Computed values

| Crystal | Symmetry | Functional | Formation enthalpy [eV/atom] | experiment |
|---|---|---|---|---|
| NbRuSn | F4̄3m, no. 216 | r²SCAN | -0.19 | - |
| V₂FeB₂H | P4/mbm, no. 127 | r²SCAN | -0.53 | - |
| Tl2Cu2Sn3Se8 | C2/m | r²SCAN | -0.38 | - |
| CuRhO₂ | P6₃/mmc, no. 194 | r²SCAN | -0.80 | - |
| molybdenum diboride (MoB₂) | P6₃/mmc, no. 194 | PBE | -0.35 | MoB2 (phase not stated): formation enthalpy -23 kcal/mol (298 K) |
| ReB2-type osmium diboride | - | PBE | -0.20 | - |
| LiCo₂CrO₄ | P1̄, no. 2 | r2SCAN+U | -1.78 | - |
| Na3TlPt2Se4 | P21 | r²SCAN | -0.83 | - |
| SrAl(HF₂)F₄ | C2, no. 5 | r²SCAN | -3.47 | - |
| ordered K₀.₂Na₀.₈ | I4/mmm, no. 139 | PBE | 0.05 | - |
| Ga2TeSe2 | Cc | r²SCAN | -0.59 | - |
| GdFe₂H₆ | F4̄3m, no. 216 | r²SCAN | -0.22 | - |
| RbAg | Pm3̄m, no. 221 | r2SCAN+rVV10 | 0.20 | - |
| FeCuSb | P4/nmm, no. 129 | r²SCAN | 0.04 | - |
| La₄Sc₃InO₁₂ | P1̄, no. 2 | PBEsol | -3.39 | - |
| CaRh₂Ge₂ | I4/mmm, no. 139 | LDA | -0.86 | - |
| LuRh₄Zn₃ | Cmmm, no. 65 | r²SCAN | -0.60 | - |
| η-AuSn₄ | Ccce, no. 68 | PBE | -0.07 | AuSn4 (Aea2): formation enthalpy -39.5 kJ/mol (solution calorimetry) |
| CaLa3Bi3Te | P4/mmm | r²SCAN | -1.44 | - |
| In₃AsTeSe₂ | Pmm2, no. 25 | PBE | -0.38 | - |
| Na₂LiSb | P6₃/mmc, no. 194 | r²SCAN | -0.64 | - |
| half-Heusler ScPdBi | - | r²SCAN | -0.91 | - |
| Mg₄Co₂SiO₈ | I4/mmm, no. 139 | r2SCAN+U | -2.58 | - |
| CrVBr₄ | C2/c, no. 15 | r2SCAN+U | -1.09 | - |